We ran HSE06 hybrid DFT on trigonal Rb3Ca2MgCl9 [P-3m1, #164] and found that its calculated direct gap Eg^dir is 6.64 eV and its calculated SOC-corrected band gap is 6.48 eV. We ran r2SCAN+rVV10 on a hexagonal TaAu2(21-31) slab [P6/mmm, #191] and found that its surface energy is 2.2 J/m2. We ran r2SCAN+rVV10 on monoclinic gallium chloride [C2/m, #12] and found that its formation energy is -1.4 eV per atom. In experiments on it, the formation enthalpy is -525 kJ/mol, or -1.36 eV/atom (298 K, thermochemical tables). We ran r2SCAN meta-GGA on orthorhombic Sr2SnSeS3 [Ama2, #40] (remark: signs depend on the cell's orientation) and found that its frequency-doubling coefficient d32 is -15.3 pm/V, its frequency-doubling coefficient d31 is 10.5 pm/V and its frequency-doubling coefficient d33 is -6.10 pm/V. When L12 Ni3In (uniaxial strain ε = +1% along [110]) is calculated with GGA-PBEsol, the minimum optical phonon frequency ω_min at the Γ point (imaginary modes negative) is 129.1 cm^-1. We ran rSCAN on trigonal TaMo4CN4 [P3m1, #156] and found that its density of states N(E) averaged over approximately EF ± 0.2 eV is 0.385 states/eV per atom. When orthorhombic Y4GeCSb [Cmcm, #63] is calculated with r2SCAN meta-GGA, the average Y Bader charge is 1.64 e, the average Ge Bader charge is -2.24 e, the average C Bader charge is -2.30 e and the average Sb Bader charge is -2.02 e. We ran PBEsol+DMFT on a tetragonal Ir2NiO6(1 0 0) slab [P42/mnm, #136] (t_film = 4.4 Å) and found that its largest screened d-shell local moment in the paramagnetic phase is 1.424 Bohr magnetons and its maximum equal-time d-shell moment is 1.715 Bohr magnetons. We ran r2SCAN+rVV10 on monoclinic NaSr2YSe4 [P2/m, #10] and found that its energy above the hull (EAH) is 51 meV per atom, its cohesive energy is 4.66 eV per atom and its ρ is 4.56 g cm⁻³. We ran r2SCAN+rVV10 on P2-sodium cobalt oxide [P63/mmc, #194] and found that its volume is 9 A^3/atom. When orthorhombic caesium iodate [Pmn21, #31] is calculated with r2SCAN meta-GGA, the static dielectric constant κ is 6. We ran r2SCAN+rVV10 on Pmn21 TaIrTe4(001) on Fm-3m ZrC(100) and found that its work of separation is 0.64 J/m2, its closest atomic contact across the interface is 2.99 Å and its contact potential difference is 0.33 eV. We ran r2SCAN meta-GGA on orthorhombic SrZn5 [Cmcm, #63] and found that its imaginary part of the dielectric constant due to interband transitions at 0.5 eV is 70, its imaginary part of the dielectric constant due to interband transitions at 0.75 eV is 39, its imaginary part of the dielectric constant due to interband transitions at 1 eV is 24, its imaginary part of the dielectric constant due to interband transitions at 1.25 eV is 24, its imaginary part of the dielectric constant due to interband transitions at 1.5 eV is 24 and its imaginary part of the dielectric constant due to interband transitions at 2 eV is 26. When Sr3CaZn [C2/m] is calculated with r2SCAN meta-GGA, the DOS at the Fermi level is 0.80 per eV per atom. We ran r2SCAN, from the elastic constants on orthorhombic TiTaIrPtGe2 [Pmm2, #25] and found that its polycrystalline longitudinal sound velocity is 4.93 km/s, its polycrystalline transverse sound velocity is 2.51 km/s and its ΘD (elastic) is 320 K. When rhombohedral La2YPt9 [R-3m, #166] is calculated with r2SCAN meta-GGA, the C_abs/V of a small sphere in water (400–700 nm) is 14 μm²/μm³ and the C_abs/V of a small sphere in water (700–1350 nm) is 4.4 μm²/μm³. When tetragonal MgScHf [I4mm, #107] is calculated with PET-MAD-S 1.6 (machine-learned potential), the formation energy is 0.0 eV per atom. We ran r2SCAN+U on a monoclinic manganese metagermanate(0 1 0) slab [C2/c, #15] (2 O termination above Mn) and found that its Δz of surface O (positive away from the slab center) is -0.06 Å. When monoclinic aluminum orthophosphate [P21, #4] is calculated with r2SCAN meta-GGA (remark: without LO-TO splitting), the top zone-centre optical mode is 1265 cm^-1. We ran r2SCAN+rVV10 on monoclinic Sr3Cu2Sb4 [C2/m, #12] and found that its closest Cu–Sb contact distance is 2.51 Å, its closest Sr–Sb contact distance is 3.35 Å and its closest Sr–Cu contact distance is 3.47 Å. We ran PET-OMat-S (machine-learned potential) on SrRuZn [P-6m2] and found that its formation energy is 0.2 eV per atom. We ran r2SCAN meta-GGA on Ta5Ni4P4 [I4/m] and found that its real part of the relative permittivity at 633 nm is 4.8 and its imaginary permittivity ε″ at 633 nm is 21. We ran HSE06 hybrid DFT on orthorhombic Co2InSn2Pb [Cmmm, #65] (remark: doubtful: it includes the strain energy of another functional's geometry) and found that its formation energy is 0.3 eV per atom. We ran r2SCAN meta-GGA on the neutral tungsten vacancy in hexagonal tungsten silicide [P6222, #180] (W-rich conditions) and found that its formation enthalpy is 1.8 eV. When the (011) surface of CsTlZnSiTe4 [Fdd2] is calculated with r2SCAN meta-GGA, the surface energy is 0.1 J/m2. We ran r2SCAN meta-GGA on monoclinic Pt2As [C2/m, #12] and found that its DOS at the Fermi level is 0.45 per eV per atom. We ran r2SCAN+rVV10 on monoclinic Ba2MgCl6 [P21/c, #14] and found that its energy above the hull (EAH) is 6 meV per atom, its cohesive energy is 4.33 eV per atom and its ρ is 3.44 g cm⁻³. When orthorhombic PbEr2S4 [Pnma, #62] is calculated with r2SCAN meta-GGA, the electron band mass is 1.70 m_e. We ran r2SCAN+rVV10 shifted to the HSE06 gap on Tl3ScPu2Se6 [C2/m] and found that its long-wavelength refractive index is 2.75, its electronic part of the relative permittivity (εel) is 7.56, its 589 nm refractive index is 3.10, its optical birefringence (λ → ∞) is 0.045, its birefringence (λ = 589 nm) is 0.267 and its photon energy hν at the 1 per micron onset of direct absorption is 1.96 eV. We ran HSE06 hybrid DFT on a triclinic Bi4Nb2O11(0 1 0) slab [P-1, #2] (BiO termination above O, from the bulk band edges) and found that its surface electron affinity χ is 2.7 eV. We ran r2SCAN meta-GGA on C13H20O6S [P-1] and found that its r²SCAN bandgap excluding SOC is 5.23 eV. When orthorhombic Ca3In2O6 [Pmc21, #26] is calculated with r2SCAN meta-GGA, the energy above the hull (EAH) is 30 meV per atom, the cohesive energy is 5.14 eV per atom and the ρ is 5.08 g cm⁻³.